r²SCAN predicts that tetragonal MnFeRh14 [P4/mmm] has a manganese 3d occupation number per atom of 5.5, an occupied Mn 3d band centre relative to E_F of -2.81 eV, an iron 3d occupation number per atom of 6.4, an occupied Fe 3d band centre relative to E_F of -3.72 eV, a rhodium 4d occupation number per atom of 8.2 and an occupied Rh 4d band centre relative to E_F of -3.03 eV.

r²SCAN predicts that orthorhombic NiPd3Ge2 [Ibam] has a 400–700 nm absorption cross section per volume of a sphere in water in the small-particle limit of 16 μm²/μm³ and a 700–1350 nm absorption cross section per volume of a sphere in water in the small-particle limit of 4.2 μm²/μm³.

r²SCAN+U gives tetragonal Ba8CoTi3Si8O32 [P4] an energy above the hull (EAH) of 20 meV atom⁻¹ and a calculated density of 4.44 g cm⁻³.

r²SCAN + SOC gives cubic Heusler Ni2MnGa an orbital magnetic moment of nickel with spins along the a axis of 0.031 μB and an orbital magnetic moment of manganese with spins along the a axis of 0.012 μB.

r²SCAN + SOC predicts that holes in Mg2ZnP2 [P3m1] has a peak thermoelectric power factor per relaxation time at 300 K for a thermopower magnitude of 100 μV/K or more of 8.1 ×10¹⁰ W/(m K² s).

r²SCAN predicts that CaSnS3 [R-3] (at 300 K) has an a-axis phonon thermal conductivity κ_ph of 3.9 W/mK, a b-axis lattice thermal conductivity of 3.9 W/mK and a κ_L along c of 3.4 W/mK.

HSEsol gives orthorhombic Cu2O [Cmcm] a volume per atom of 13 Å³/atom. As measured, Cu2O (Pn-3m) has a volume of 12.96 Å³/atom (diffraction).

r²SCAN gives K2Np(PO4)2 [P-3] an energy above the hull (EAH) of 0.0 meV atom⁻¹, a cohesive energy of 5.52 eV per atom, a calculated density of 3.82 g cm⁻³ and a formation energy with SOC of -2.786 eV per atom.

HSE06 + SOC predicts that holes in tetragonal MgIn2GeN4 [I-42m] has a Seebeck coefficient at 900 K and a carrier concentration of 1e+18 cm⁻³ of 793 uV/K, a Seebeck coefficient at 900 K and a carrier concentration of 1e+19 cm⁻³ of 595 uV/K, a Seebeck coefficient at 900 K and a carrier concentration of 1e+20 cm⁻³ of 399 uV/K and a Seebeck coefficient at 900 K and a carrier concentration of 1e+21 cm⁻³ of 218 uV/K.

r²SCAN predicts that amorphous Ti56Ta18Si14Zr12 (remark: a learned potential made the glass; some cells are partly ordered; this method failed its lab check) has a total thermal conductivity at 100 K of 1.80 W/mK, a total thermal conductivity at 150 K of 2.57 W/mK, a total thermal conductivity at 200 K of 3.29 W/mK, a total thermal conductivity at 250 K of 4.00 W/mK, a total thermal conductivity at 400 K of 6.13 W/mK and a total thermal conductivity at 500 K of 7.57 W/mK.

r²SCAN gives trigonal Ti9SnSi2C6 [P-3m1] a formation energy from the elements of -0.9 eV per atom.

r²SCAN gives monoclinic Ba3Ag2Sn4 [C2/m] an unscreened Drude plasma energy of 2.43 eV, a lowest principal unscreened plasma frequency of 1.28 eV, a lowest plasmon excitation energy of 10.19 eV, an α_s (opaque sample) of 57 %, a fraction of daylight transmitted by a 10-nm-thick film of 35 % and a spectral width of the hyperbolic regime of 0.00 eV.

GGA-PBEsol gives a W atom occupying a Ti lattice site (site 2 of 2) in orthorhombic Ti3CrN4 [Pmmm] (1 of 12 replaced) a ΔE_sub of 3.6 eV.

r²SCAN predicts that monoclinic KBiO2 [C2/c] has an oxygen 2p occupation number per atom of 5.0 and a mean energy of the filled oxygen 2p states measured from the valence band edge of -2.03 eV.

HSE06 predicts that hexagonal BaSnSeS [P63mc] has an ε_∞ of 8.02, a refractive index n of 2.83, a double refraction of 0.328, a reflectivity below the band gap of 0.228 and an optical polarizability of 22.1 Å³ per formula unit.

r²SCAN gives hexagonal SrNi3In2 [P6/mmm] a ρλ along the worst axis of 47.4 ×10⁻¹⁶ Ω m².

r²SCAN+U predicts that TlCrO3 [Pnma] (remark: without LO-TO splitting) has a highest-frequency Γ mode without LO–TO splitting of 645 cm^-1.

GAM gives tetragonal MoPt2 [I4/mmm] a lowest zone-center optical phonon frequency (negative if imaginary) of 140.6 cm^-1.

r²SCAN gives tetragonal EuCu4P3 [P4/mmm] an elastic tensor component C11 of 199 GPa, an elastic tensor component C12 of 49.9 GPa, an elastic tensor component C13 of 82.3 GPa, an elastic tensor component C33 of 173 GPa, an elastic tensor component C44 of 68.9 GPa and an elastic tensor component C66 of 38.7 GPa.

HSE06 predicts that orthorhombic IrRu [Pmmn] (remark: doubtful) has a ⟨v_F⟩ of 7.321 10⁵ m/s.

r²SCAN predicts that orthorhombic La3Rh4As4 [Immm] has an intensity reflection coefficient at 450 nm of 45 %, an intensity reflection coefficient at 550 nm of 45 %, an intensity reflection coefficient at 633 nm of 48 % and an intensity reflection coefficient at 650 nm of 48 %.

r²SCAN predicts that alpha-UB2C has a DOS at E_F with SOC of 0.53 per eV per atom.

r²SCAN gives orthorhombic In6NP5 [Pmm2] an a-axis lattice constant of 4.066 Å, a unit cell dimension b of 12.29 Å, a c-axis lattice parameter of 5.710 Å, a calculated density of 4.989 g cm⁻³ and an average nearest-neighbor distance of 2.427 Å.

r²SCAN+rVV10 predicts that the rhombohedral SrZrN2 (10-14)/orthorhombic LaScO3 (111) interface has an interfacial work of separation of 1.72 J m⁻², a shortest interfacial contact distance of 2.19 Å and a dipole potential step across the interface of 0.08 eV.